DFT results

According to HSE06, Ba$_{2}$TcO$_{4}$ (C2/m) has a computed minimum direct band gap of 2.05 eV, a ρ$_{calc}$ of 5.47 g cm⁻³ and a decomposition energy ΔE$_{d}$ (compound minus competing phases) of 283 meV atom⁻¹.
According to HSE06, barium metaantimonate (P-31m) has a computed minimum direct band gap of 5.01 eV, a ρ$_{calc}$ of 5.58 g cm⁻³ and a decomposition energy ΔE$_{d}$ (compound minus competing phases) of -181 meV atom⁻¹.
At the HSE06 level, Mg$_{2}$BN$_{2}$Cl (C2/m) shows a computed minimum direct band gap of 4.51 eV.
According to r2SCAN+rVV10, Sn$_{6}$SiO$_{8}$ (F-43m) has a computed minimum direct band gap of 1.91 eV.
At the HSE06 level, lanthanum lutetium oxide (Pnma) shows a computed minimum direct band gap of 6.36 eV, a ρ$_{calc}$ of 8.19 g cm⁻³ and a decomposition energy ΔE$_{d}$ (compound minus competing phases) of 9 meV atom⁻¹. Experimentally, it has an optical gap of 5.6 eV (at an unstated temperature, on a single crystal).
According to HSE06, NaLi2TaO4 (Pmn21) has a computed minimum direct band gap of 6.53 eV.
According to r2SCAN, cesium fluoborate (P4/n) has a computed minimum direct band gap of 9.04 eV.
At the HSE06 level, HgBrCl (Pnma) shows a computed minimum direct band gap of 3.71 eV.